- zincblende cadmium(II) selenide [F$\bar{4}$3m], under biaxial strain of -0.5% in the (001) plane: HSEsol calculated bandgap energy 1.4 eV [expt.: unstrained CdSe (sphalerite, F-43m): band gap 1.7 eV (300 K, direct)]
- ReBe2 [P63/mmc]: PBEsol with the coupling to phonons Sommerfeld constant γ 3.38 mJ/(mol K²)
- hexagonal AgTiO(BO$_3$) [P$\bar{6}$]: DFT (r2SCAN) calculated bandgap energy 2.9 eV
- ullmannite-type BiIrTe: r2SCAN with spin-orbit coupling bandgap computed using r2SCAN with SOC 0.53 eV
- rhombohedral PbCuI$_3$ [R$\bar{3}$]: r2SCAN+rVV10 magnetic moment per atom 0.0 μ_B/atom
- tetragonal LaPtGe [I4$_1$md], compare: elements: RPBE volume calculated with the RPBE functional 23.89 Å³/atom, energy of formation E$_f$ at the RPBE level -1.090 eV per atom
- orthorhombic RbCu$_2$Br$_3$ [Cmcm]: DFT (r2SCAN) shear modulus μ 8 GPa, elastic modulus 20 GPa
- vacancy-ordered double perovskite dicesium tin hexaiodide: DFT-PBEsol lowest optical-branch frequency at the BZ center (negative for an imaginary mode) 10.15 cm-1
- trigonal BePbSnSe$_3$ [P3m1]: DFT-PBEsol lowest optical-branch frequency at the BZ center (negative for an imaginary mode) 18.26 cm-1
- rhombohedral CsLiLa$_2$O$_4$ [R3m]: the learned potential PET-MAD, at its own relaxed structure and not DFT's V$_0$ (MLIP-relaxed structure) 18.33 Å³/atom, MLFF-predicted E$_{form}$ after MLFF relaxation -2.863 eV per atom, formation energy with respect to competing phases, with relaxations and energies from the same ML interatomic potential 95 meV atom⁻¹
- NbAlN [P31m]: MACE-MPA-0 (machine-learned potential) lowest optical-branch frequency at the BZ center (negative for an imaginary mode) 147.7 cm-1
- trigonal ordered Mg$_{0.5}$Zn$_{0.5}$Se [P3m1]: GW (G₀W₀@PBE) calculated direct band gap 2.823 eV
- tetragonal potassium magnesium trichloride (KMgCl$_3$) [P4/mbm]: r2SCAN+rVV10 magnetic moment per atom 0.0 μ_B/atom
- monoclinic Tl$_3$BiCu$_2$Te$_4$ [C2/m]: r2SCAN+rVV10 calculated smallest direct gap 0.79 eV
- EuWB4 [Cmmm]: DFT (r2SCAN) density 9.62 g/cm^3, energy relative to the most stable decomposition products 30 meV atom⁻¹, cohesive energy E$_c$ 6.24 eV per atom, density of states at the Fermi level 0.46 per eV per atom
- CsCl-type ruthenium monosilicide, ε = +1.5% along [110], all other strain components zero: DFT-PBE calculated bandgap energy 0.0 eV [expt.: unstrained RuSi (P213): band gap 0.26 eV (electrical transport)]
- Na3As-type trilithium phosphide, temperature: 600, doping: 20: scattering in proportion to the density of states in r2SCAN with spin-orbit coupling Seebeck coefficient α with DOS-proportional scattering at an n-type carrier density of 10²⁰ cm⁻³ and 600 K -88 uV/K, thermopower at p = 10²⁰ cm⁻³ and T = 600 K with a scattering rate proportional to the density of states 226 uV/K
- BaOsCl6 [P-1]: r2SCAN+rVV10 calculated bandgap energy 0.4 eV
- rhombohedral CsRh$_3$Pb$_3$ [R$\bar{3}$m]: DFT (r2SCAN) volume per atom 30 Å³/atom
- tetragonal NbRhCoAl [P4mm]: MACE-MPA-0 (machine-learned potential) ΔH$_f$ -0.6 eV per atom
- AgAuBr4 [I4/mcm]: r2SCAN+rVV10 magnetic moment per atom 0.0 μ_B/atom
- orthorhombic YBi$_3$O$_6$ [Pmn2$_1$]: DFT (r2SCAN) ion-clamped dielectric constant 5.31, frequency of the lowest Γ-point optical mode -20 cm-1, highest optical phonon frequency for q → 0 including the nonanalytic term 685 cm-1
- IrO2 [P42/mnm]: PET-OMAD-S (machine-learned potential) single-crystal elastic constant C44 113.8 GPa, VRH Poisson's ratio 0.343
- orthorhombic thallous perrhenate (TlReO$_4$) [Pnma]: DFT (r2SCAN) ΔH$_f$ -1.6 eV per atom